For gallium, the first ionization energy is 6.00 eV. The element germanium has a first ionization energy of 7.90 eV. For arsenic, the first ionization energy is 9.79 eV. The element selenium has a first ionization energy of 9.75 eV.